DFT results

With r2SCAN+U and HSE06, we obtain for triclinic BiCoO(AsO4) (#2) an electronic permittivity of 4.06, an ionic permittivity of 9.17, a refractive index of 2.01, a birefringence of 0.091, a reflectance below the gap of 0.113 and an electronic polarisability of 12.9 Å³ per formula unit.

With r2SCANh, we obtain for cubic indium aluminum arsenide (InAl3As4) (#215) an electronic permittivity of 8.57, a lowest optical vibration at Γ of 78 cm⁻¹ and a highest vibration at Γ, with the longitudinal shift of 389 cm⁻¹.

Calculations on MnWO4 (P2/c) (on the r2SCAN+U structure) with r2SCAN+U with independent particles and HSE06's gap yield an electronic permittivity of 5.06. In the lab, MnWO4 (P2/c) shows an electronic permittivity of 6.25 (monoclinic wolframite-type, single crystal, along c, 10 K, polarized infrared reflectivity).

Calculations on orthorhombic AlSnO(BO3) (#62) with DFT (r2SCAN) yield an electronic permittivity of 4.05, an ionic permittivity of 7.70, a refractive index of 2.01, a birefringence of 0.172, a reflectance below the gap of 0.113 and an electronic polarisability of 9.58 Å³ per formula unit.

With DFT (r2SCAN), we obtain for rhombohedral magnesium scandium tin oxide (MgSc2SnO6) (#146) an electronic permittivity of 3.99, an ionic permittivity of 9.99, a refractive index of 2.00, a birefringence of 0.054, a reflectance below the gap of 0.111 and an electronic polarisability of 13.7 Å³ per formula unit.

Calculations on Mg3Te2Se2 (P21/c) with HSEsol yield an electronic permittivity of 5.71, a lowest optical vibration at Γ of 53 cm⁻¹ and a highest vibration at Γ, with the longitudinal shift of 339 cm⁻¹.

With hybrid DFT (HSE06), we obtain for SbSeI (Pnma) an electronic permittivity of 9.41, a refractive index of 3.07, a birefringence of 0.917, a reflectance below the gap of 0.258 and an electronic polarisability of 16.9 Å³ per formula unit.

Calculations on monoclinic MnGeOTe (#11) with hybrid DFT (HSE06) yield an electronic permittivity of 9.39, a refractive index of 3.06, a birefringence of 0.414, a reflectance below the gap of 0.258 and an electronic polarisability of 13.5 Å³ per formula unit.

Calculations on orthorhombic Na2Ga2GeSe6 (#43) with hybrid DFT (HSE06) yield an electronic permittivity of 5.05, a refractive index of 2.25, a birefringence of 0.124, a reflectance below the gap of 0.147 and an electronic polarisability of 40.2 Å³ per formula unit.

Calculations on orthorhombic lanthanum vanadium oxide (LaV3O9) (#20) with DFT (r2SCAN) yield an electronic permittivity of 3.67, an ionic permittivity of 6.87, a refractive index of 1.92, a birefringence of 0.127, a reflectance below the gap of 0.099 and an electronic polarisability of 23.6 Å³ per formula unit.

Calculations on monoclinic Al10Si2O19 (#6) with DFT (r2SCAN) yield an electronic permittivity of 2.64, an ionic permittivity of 3.59, a refractive index of 1.62, a birefringence of 0.039, a reflectance below the gap of 0.056 and an electronic polarisability of 29.2 Å³ per formula unit.

Calculations on SrFeSbO5 (Pbam) with HSE06, on the structure from r2SCAN yield an electronic permittivity of 3.84.

With hybrid DFT (HSE06), we obtain for LiGaAs2O7 (C2) an electronic permittivity of 3.12, a refractive index of 1.77, a birefringence of 0.017, a reflectance below the gap of 0.077 and an electronic polarisability of 12.3 Å³ per formula unit.

With hybrid DFT (HSE06), we obtain for triclinic C2H14Mn2N2O10P2 (#1) an electronic permittivity of 2.59, a refractive index of 1.61, a birefringence of 0.040, a reflectance below the gap of 0.055 and an electronic polarisability of 22.4 Å³ per formula unit.

Calculations on CoNb2O6 (Pbcn) with hybrid DFT (HSE06) yield an electronic permittivity of 4.93, a refractive index of 2.22, a birefringence of 0.117, a reflectance below the gap of 0.144 and an electronic polarisability of 13.9 Å³ per formula unit.

Calculations on monoclinic NaFe(SO4)F·2H2O (#11) with hybrid DFT (HSE06) yield an electronic permittivity of 2.32, a refractive index of 1.52, a birefringence of 0.039, a reflectance below the gap of 0.043 and an electronic polarisability of 10.2 Å³ per formula unit.